With PBE0@PBE, we obtain for ordered Ga0.5Al0.5N (P4/mmm, no. 123) (under uniaxial strain of +1.5% in the [110] direction) a calculated E_g (direct) of 3.932 eV.
With r2SCAN, we obtain for RhAsTe (P213, no. 198) an E_form of -0.55 eV per atom.
Calculations on t-Na3SbS4 with HSE06 yield a calculated smallest direct gap of 3.12 eV.
With r2SCAN, we obtain for HfCoH3 (Cmcm, no. 63) a mean atomic volume of 7.7 Å^3/atom.
With r2SCAN, we obtain for Ni2VSe4 (Cm, no. 8) a D_calc of 6.43 g cm⁻³, a ΔE vs. competing phases of 50 meV atom⁻¹, an energy of cohesion of 3.99 eV per atom and a DOS(E_F) of 0.50 per eV per atom.
With r2SCAN+rVV10, we obtain for CaTe3 (P4/mmm, no. 123) a plasma energy (minimum over polarisation directions) of 7.49 eV, a solar absorptance α_s (flat surface) of 14 %, a plasmonic figure of merit −ε′/ε″ at 633 nm of 8.95, a reflectance at 633 nm of 94 %, a T_vis (daylight, 10 nm thick film) of 74 % and a reflectance difference between polarizations at 633 nm of 4 points.
With HSE06, we obtain for Ca2CuO3 (Immm, no. 71) a calculated band gap of 3.35 eV. In the lab, it shows a band gap of 1.7 eV (electron spectroscopy).
Calculations on ordered PdGe0.5Si0.5 (Pmm2, no. 25) with PBE yield a near-Fermi-level density of states (DOS, window half-width ≈ 0.2 eV) of 0.245 states/eV per atom and a mean Fermi velocity ⟨v_F⟩ of 7.426 10⁵ m/s.